[HSE06 hybrid DFT] Na₃Rb₂Br₅ in C2/m, No. 12: theoretical E_g^dir = 5.23 eV, theoretical band gap in the presence of spin-orbit coupling = 5.12 eV, theoretical minimum vertical band gap in the presence of SOC = 5.12 eV
[DFT-LDA] Sn₂Pd in Fm3̄m, No. 225: formation energy per atom = -0.43 eV per atom [experiment: Sn2Pd (I41/acd): formation enthalpy -150 kJ/mol (at 300 K, by direct drop calorimetry)]
[r2SCAN meta-GGA] titanium sesquisulfide in P2₁/m, No. 11: fraction of incident sunlight absorbed by an opaque specimen = 59 %, visible light transmission (VLT) through a 10 nm film = 49 %, width of the photon-energy range with hyperbolic dispersion = 0.00 eV, absorptive part ε_2 of the interband dielectric function averaged from 800 to 2500 nm = 27
[r2SCAN+rVV10] anti-CdCl2-type Cs2O in R-3m: single-axis rms displacement u_rms (Cs, 0 K) = 0.050 Å, single-axis rms displacement u_rms (O, 0 K) = 0.082 Å
[r2SCAN with HSE06 band edges] chalcopyrite magnesium germanium arsenide, Mg-site Li: E(0/−) - E_VBM = 0.03 eV, E_CBM - E(0/−) = 1.48 eV
[r2SCAN shifted to the HSE06 gap] Sr₂PN₃ in Cmcm, No. 63: refractive index extrapolated to infinite wavelength = 2.12, ion-clamped dielectric constant = 4.49, n at 589 nm = 2.19, optical anisotropy Δn in the long-wavelength limit = 0.062, refractive-index anisotropy at 589 nm = 0.085, V_d = 21
[r2SCAN meta-GGA] ScNaS₂(0001) surface in P6₃/mmc, No. 194 (remark: may be polar): surface energy per unit area = 1.42 J m-2
[r2SCAN+U] CaLaFe2O6 in Pmn21: spontaneous magnetization = 0.91 T, degree of spin polarisation at the Fermi energy = 100 %
[r2SCAN meta-GGA] BaSi₆N₈ in Imm2, No. 44: conduction band edge slope dE_c/dT at 300 K with fixed lattice parameters = -0.27 meV/K, zero-point renormalization of the conduction band minimum at fixed lattice parameters = -269 meV, CB edge energy shift ΔE_c at 300 K excluding lattice expansion = -309 meV
[r2SCAN+rVV10 shifted to the HSE06 gap] C11H6Li2N6O in Ima2: lowest photon energy with direct absorption coefficient α_dir ≥ 1 μm⁻¹ = 4.27 eV, theoretical absorption onset energy minus bandgap = 0.22 eV, lowest photon energy with direct absorption coefficient α_dir ≥ 10 μm⁻¹ = 5.86 eV, 589 nm absorption coefficient due to k-conserving transitions = 0.00 per μm, ideal PCE at 0.5 μm absorber thickness (direct transitions only) = 0.0 %
[r2SCAN+rVV10] Sc₃NaBr₈ in Cmc2₁, No. 36: magnetization M = 0.00 Bohr magnetons per atom
[r2SCAN meta-GGA] HfGaTe in P4/nmm, No. 129: cell volume per atom = 21.4 Å^3/atom
[r2SCAN + spin-orbit coupling] Sc₅KSe₈ in C2/m, No. 12: valence-band split-off energy = 0.38 eV, valence-band spin-splitting energy = 0.00 meV, spin-splitting parameter α of the valence band = 0.00 eV Å, spin splitting Δ_CB = 0.00 meV, conduction band spin splitting parameter α_c = 0.00 eV Å
[r2SCAN+rVV10 with HSE06 band edges] vertical antimonene/In2Se3-tet heterostructure of monolayers: CBO (antimonene − In₂Se₃-tet) = 0.514 eV
[HSE06 hybrid DFT] Be₂ZnBaF₈ in C2/m, No. 12: theoretical E_g^dir = 8.70 eV, theoretical band gap in the presence of spin-orbit coupling = 8.50 eV
[HSE06 hybrid DFT] NaLaCu2As2 in P-3m1: theoretical band gap E_g = 0.00 eV
[vdW-DF2] OsO2 in P42/mnm: spin contribution to the Os magnetic moment = 0.00 μ_B
[r2SCAN meta-GGA] MgRb₄F₆ in R3̄c, No. 167: Rb 4p orbital occupancy per atom = 6.0, barycentre of the filled part of the Rb 4p band referenced to the valence band edge E_v = -7.25 eV, F 2p orbital occupancy per atom = 5.8, barycentre of the filled part of the F 2p band referenced to the valence band edge E_v = -0.64 eV
[r2SCAN+rVV10] C7H14N4OS in P-1: electron effective mass m* = 6.30 m₀
[HSE06 hybrid DFT] In₂Bi₄S₉ in P3̄c1, No. 165: theoretical band gap E_g = 1.26 eV
[r2SCAN+rVV10] amorphous 38.7In₂O₃–22.6Ga₂O₃–38.7ZnO (mol%) (remark: a learned potential made the glass): Cahill-Pohl lower limit to the thermal conductivity at 300 K = 0.92 W/mK, high-temperature minimum thermal conductivity (Cahill model) = 1.0 W/mK, longitudinal sound velocity v_l = 4.99 km s⁻¹, S-wave velocity = 2.52 km s⁻¹
[r2SCAN meta-GGA] GaPt₃La₄ in Pmm2, No. 25: Bader volume averaged over La sites = 23.1 Å^3, Bader volume averaged over Pt sites = 29.9 Å^3, Bader volume averaged over Ga sites = 26.0 Å^3
[SOGGA] Sb6TeSe3 in Pm: cell volume per atom = 27.3 Å^3/atom
[r2SCAN meta-GGA] RuHfLi₄O₆ in C2, No. 5: Bader volume averaged over Li sites = 3.0 Å^3, Bader volume averaged over Hf sites = 9.7 Å^3, Bader volume averaged over Ru sites = 10.7 Å^3, Bader volume averaged over O sites = 13.6 Å^3
[DFT-LDA] CdHgSSe in I-4m2: transverse wave speed c_T in a polycrystalline solid = 1.423 km s⁻¹, elastic-constant Debye temperature T_D = 160.9 K
[r2SCAN+rVV10 shifted to the HSE06 gap] Zr₂At₃Cl₃ in Amm2, No. 38: n (E ∥ a, λ = 589 nm) = 0.60, refractive index at 589 nm for light polarized along b = 2.39, refractive index n in the crystallographic c direction at λ = 589 nm = 2.32
[DFT-LDA] V3S5Se in Cm: N(E) within ~0.2 eV of E_F = 0.567 states/eV per atom
[r2SCAN meta-GGA] Au₆SrSi in R3̄m, No. 166: Bader volume averaged over Sr sites = 19.6 Å^3, Bader volume averaged over Au sites = 23.6 Å^3, Bader volume averaged over Si sites = 11.3 Å^3
[r2SCAN+rVV10 with HSE06 band edges] zirconium trisulfide in Cmcm, No. 63, S-site As, 8g site at (0.2, 0.91, 0.25), under growth conditions most favorable to the defect: formation energy (E_F = E_g/2) = 1.31 eV
[r2SCAN+rVV10] ZrCr₂O₈ in P3̄m1, No. 164: DOS effective mass m_d* of the conduction band = 2.8 m₀, N_C (300 K) = 1.2e+20 per cm³, spacing of the two lowest CBs = 0.00 eV, hole effective mass = 3.6 m₀, hole density-of-states effective mass = 12 m₀, effective density of states in the valence band at 300 K = 9.8e+20 per cm³
[r2SCAN meta-GGA] BaCu2BSe4 in I-42m: partial DOS of Ba 5d states at E_F per eV and Ba atom = 0.10, partial DOS of Cu 3d states at E_F per eV and Cu atom = 0.78, partial DOS of B 2p states at E_F per eV and B atom = 0.076, partial DOS of Se 4p states at E_F per eV and Se atom = 0.71
[r2SCAN+rVV10] Bi₂Cu₂CeLaSb₂ in P4mm, No. 99: Cu 3d orbital occupancy per atom = 9.8, occupied Cu 3d band center relative to the Fermi level = -3.27 eV, Bi 6s orbital occupancy per atom = 1.7, occupied Bi 6s band center relative to the Fermi level = -10.87 eV, Bi 6p orbital occupancy per atom = 3.2, occupied Bi 6p band center relative to the Fermi level = -2.58 eV